Simulation summary

Crystal	Symmetry	System	Theory	Remark	Result	expt.
monoclinic CsGe	#15	-	r²SCAN+rVV10	-	ΔE_f -0.33 eV per atom	-
Li6NIBr2	C2/m	-	DFT (r2SCAN)	-	mean atomic volume 19.9 Å^3/atom	-
theta-Al₁₃Fe₄	#12	-	vdW-DF-cx	-	mean atomic volume 14.2 Å^3/atom	-
Co₃B/α-Ga₂O₃(0001) stack	-	-	r²SCAN with HSE06 band edges	this method failed its lab check	φ_Bn 0.50 eV; φ_Bp 4.12 eV	-
orthorhombic Ni₃Pt	#25	-	DFT (r2SCAN)	-	smallest nickel–nickel separation d_min 2.51 angstrom; closest Ni–Pt contact distance 2.55 angstrom	-
Y5InGe2	I4/mcm	-	DFT (r2SCAN)	-	closest Y–Ge contact distance 2.90 angstrom; closest Y–In contact distance 3.33 angstrom	-
FeNbF6	Fm-3m	-	DFT (r2SCAN)	-	mean atomic volume 16.0 Å^3/atom	FeNbF6 (R-3): volume 14.92 Å³/atom (diffraction)
cubic Al₈Co₇Ti	#227	dopants on mutually distant sites	DFT (r2SCAN)	doubtful	shortest Ti–Ti distance 4.992 angstrom	-
BaSrMgSbP	Cmc21	at 300 K	r²SCAN+rVV10	-	κ_lat 2.8 W/mK; κ_lat without phonon-isotope scattering 2.9 W/mK; lattice contribution to the thermal conductivity with 100 nm grains 1.9 W/mK; lattice thermal diffusivity α_L 2.3 mm²/s; volumetric heat capacity at constant volume 1.23 MJ/(m³ K); heat-capacity-weighted phonon–phonon linewidth in per cent of frequency 1.3	-
orthorhombic C₅NbSi₄	#44	-	PET-OMAD-S (machine-learned potential)	without LO-TO splitting	highest-frequency Γ mode without LO–TO splitting 827 cm^-1	-
cubic tantalum(IV) carbide	#225	interstitial H (Hᵢ) diffusion, rock-salt	DFT (r2SCAN)	-	3D migration barrier 0.46 eV	-
cubic ordered Cd₀.₁₂₅Zn₀.₈₇₅Se	#216	V_Se, 16e site (0.87, 0.87, 0.87)	r²SCAN with HSE06 band edges	further charges may be stable	E(2+/0) - E_VBM 1.01 eV; E_CBM - E(2+/0) 1.21 eV	-
orthorhombic ordered In₀.₂₅Al₀.₂₅Ga₀.₅P	#38	at the lattice parameters of InAlGa₂As₄	hybrid DFT (HSE06)	-	softest optical mode frequency at q = 0 (negative if unstable) 76.75 cm^-1	-
rhombohedral Co₅Fe₃	#166	-	DFT (r2SCAN)	-	ΔE_f -0.15 eV per atom	-
orthorhombic HfNiSi	#62	conduction electrons	HSE06+SOC	-	Seebeck coefficient at 300 K and a carrier concentration of 1e+18 cm⁻³ -30 μV/K; Seebeck coefficient at 300 K and a carrier concentration of 1e+19 cm⁻³ -30 μV/K; Seebeck coefficient at 300 K and a carrier concentration of 1e+20 cm⁻³ -29 μV/K; Seebeck coefficient at 300 K and a carrier concentration of 1e+21 cm⁻³ -46 μV/K	-
ScGaN2	Pmn21	-	DFT (r2SCAN)	-	mean atomic volume 11.4 Å^3/atom	-
monoclinic Cu₃FeIn₂S₆	#5	-	DFT-PBEsol	not the ground state	mean atomic volume 19.5 Å^3/atom	-
cubic AgAuYZn	#216	-	DFT (r2SCAN)	-	optical absorption per unit volume of a small spherical particle in water between 400 and 700 nm 32 μm²/μm³; optical absorption per unit volume of a small spherical particle in water between 700 and 1350 nm 3.7 μm²/μm³	-
SrMgAg2Al	I-4m2	-	DFT (r2SCAN)	-	ε_2 at 0.5 eV excluding the intraband (Drude) term 70; ε_2 at 0.75 eV excluding the intraband (Drude) term 39; ε_2 at 1 eV excluding the intraband (Drude) term 39; ε_2 at 1.25 eV excluding the intraband (Drude) term 31; ε_2 at 1.5 eV excluding the intraband (Drude) term 22; ε_2 at 2 eV excluding the intraband (Drude) term 7.1	-
BeTe	P42/mnm	-1% uniaxial strain along [110]	DFT-PBEsol	-	E_strain 0.388 meV per atom; axial stress under uniaxial loading (tensile positive) -0.531 GPa	-
Ti2TaSi2	P4/mbm	-	the bands' velocities (r²SCAN, with PBEsol's spin-orbit correction)	-	r2SCAN plasma energy including any spin-orbit correction 3.46 eV	-
P4/mmm MnIr(110) on P63/mmc Mg3BN3(10-10)	-	-	r²SCAN+rVV10	this method failed a lab check: work of separation	ideal work of separation 1.76 J/m²	-
monoclinic ordered PtNbMo₀.₅W₀.₅S₆	#5	-	rev-vdW-DF2	-	mean atomic volume 18.7 Å^3/atom	-
monoclinic AlAuS₂	#13	(110) surface, thickness t = 15.7 Å	DFT-PBEsol	-	surface energy σ 0.64 J/m²	-